When ZrSiTe (P4/nmm, Z = 2, 295 K, diffraction) is measured, the unit cell volume is 130 Å³.

Researchers measured SiBiTe3 (R-3, hexagonal axes, 30 atoms per cell, powder X-ray diffraction) and found that its unit cell volume is 976.9 Å³.

When UOTe (PbFCl type, P4/nmm, 6 atoms per cell) is measured, the unit cell volume is 120.7 Å³.

Researchers measured Rb5LiSi2NiO8 (C2/c, Z = 4, diffraction) and found that its unit cell volume is 1191 Å³.

When CsTiP2O7 (P21/c, Z = 4, 153 K, diffraction) is measured, the unit cell volume is 637.1 Å³.

When V5SiB2 (I4/mcm, Z = 4, diffraction) is measured, the unit cell volume is 364.2 Å³.

When BiO2 (C2/c, 24 atoms per cell, diffraction) is measured, the unit cell volume is 335.4 Å³.

When Er2CoAl4Ge2 (I4/mmm, Z = 2, single crystal, single-crystal X-ray diffraction) is measured, the unit cell volume is 324.7 Å³.

When Pb3I2O2 (Pnma, Z = 4, diffraction) is measured, the unit cell volume is 796.2 Å³.

Researchers measured Na2BeF4 (Pnma, 28 atoms per cell, diffraction) and found that its unit cell volume is 349.8 Å³.

Researchers measured Ta (P-421m, 30 atoms per cell, diffraction) and found that its unit cell volume is 550.3 Å³.

When AsH8CN3O4 (P21/c, 68 atoms per cell, 295 K, diffraction) is measured, the unit cell volume is 651.2 Å³.